MACE-MPA-0 (machine-learned potential) predicts that AlFe2Zr in Immm, No. 71 has a volume of 14 Å³/atom. r2SCAN+rVV10 predicts that Cs2RhO3 in Cmcm has a volume of 27 Å³/atom. OFR2 gives Sc2HfB6 in P6/mmm, No. 191 a volume of 10 Å³/atom. r2SCAN+rVV10 gives Rb2CaEuSb2 in P-4m2 a volume of 42 Å³/atom. HSE gives MgHgCd2S4 in Pmm2, No. 25 a volume of 25 Å³/atom. r2SCAN+D3(BJ)-ATM predicts that C6H12Se2 in P-1 (at 1 GPa) has a volume of 10 Å³/atom. r²SCAN gives β-Ti3Au in Pm-3n a volume of 16 Å³/atom. Experiment gives Ti3Au (Pm-3n) a volume of 16.54 Å³/atom (diffraction). r²SCAN gives Cs2MoBr5 in P4/mmm (remark: not the ground state) a volume of 40 Å³/atom. HSE gives KScO2 in I-42d a volume of 18 Å³/atom. PBEsol+D3(BJ) predicts that Ga2ZnSTe2Se in P1, No. 1 has a volume of 25 Å³/atom. r²SCAN predicts that Pt2PdPu in P4/mmm, No. 123 has a volume of 18 Å³/atom. r2SCAN+SOC gives CuAuLi8 in I41/a (-1% biaxial strain in the (001) plane) a volume of 16 Å³/atom.